DFT results

Formula & Space group & System & Functional & Remark & Result & experiment \\
\hline
cubic Hf2TcPd & Fm-3m, no. 225 & - & DFT-r2SCAN & - & shear modulus G 66 GPa; modulus of elasticity 177 GPa & - \\
YHf3N4 & R-3m & - & DFT-r2SCAN & - & compression modulus 251 GPa & - \\
monoclinic Na2Ga2Te3 & C2/m, no. 12 & - & r2SCAN+rVV10 & - & E_hull 0.0 meV per atom; E_coh per atom 3.01 eV per atom; calculated density 4.61 g/cm^3; E_form (SOC) -0.741 eV per atom & - \\
melt-quenched amorphous Ta2O5-ZrO2-TiO2 (27.4 mol% Ta2O5 and 24.2 mol% TiO2, balance ZrO2) & - & - & r2SCAN+rVV10 & a learned potential made the glass & mass density (ρ) 6.494 g/cm^3; modulus of elasticity 105.975 GPa; average number of nearest neighbors per cation 6.058; average bond length d_avg 2.035 Å; formation energy -3.301 eV per atom & - \\
monoclinic Mg4HgS2Te3 & Cm, no. 8 & - & DFT-r2SCAN & - & atomic volume 29.3 A^3/atom & - \\
triclinic C8H22MnSi2 & P-1, no. 2 & - & r2SCAN+rVV10 & - & 3d orbital population per Mn atom (occupied states) 5.3; normalized first moment of the occupied Mn 3d projected density of states about the VBM -1.93 eV; 3p orbital population per Si atom (occupied states) 1.9; 2p orbital population per C atom (occupied states) 3.7; normalized first moment of the occupied C 2p projected density of states about the VBM -4.35 eV; 1s orbital population per H atom (occupied states) 0.6 & - \\
orthorhombic Cu3Sn & Cmcm, no. 63 & (010) surface, Sn-terminated, with Cu, 2 Cu, 2 Cu, Cu, Sn, Sn and Cu beneath & DFT-r2SCAN & - & electron work function 4.51 eV & - \\
YSc2HfAs4 & P2/m & - & DFT-r2SCAN & - & imaginary part of the dielectric constant due to interband transitions at 0.5 eV 3.4; imaginary part of the dielectric constant due to interband transitions at 0.75 eV 4.2; imaginary part of the dielectric constant due to interband transitions at 1 eV 6.0; imaginary part of the dielectric constant due to interband transitions at 1.25 eV 8.1; imaginary part of the dielectric constant due to interband transitions at 1.5 eV 8.5; imaginary part of the dielectric constant due to interband transitions at 2 eV 9.8 & - \\
PuNi3-type ThFe3 & - & - & DFT-r2SCAN & - & atomic volume 16.4 A^3/atom & volume 16.27 Å³/atom (diffraction) \\
trigonal Ba3P6O6N8 & P-3, no. 147 & O monovacancy & r2SCAN with HSE06 band edges & further charges may be stable & unpaired-spin count for q = +2 0.00; unpaired-spin count for q = +1 1; unpaired-spin count for q = 0 0.00 & - \\
monoclinic LaHS2 & P2_1/m, no. 11 & [100] axis strained uniaxially by -3% & DFT-PBEsol & - & atomic volume 21.3 A^3/atom & - \\
rhombohedral gallium oxide (Ga2O3) & R-3, no. 148 & - & r2SCAN shifted to the HSE06 gap & - & absorption threshold for vertical transitions at α = 1 μm⁻¹ 4.87 eV; computed absorption onset relative to the band gap 0.25 eV; absorption threshold for vertical transitions at α = 10 μm⁻¹ 5.66 eV; direct optical absorption coefficient α at λ = 589 nm 0.00 per μm; ideal solar cell efficiency η (thickness L = 0.5 μm, direct absorption) 0.0 % & - \\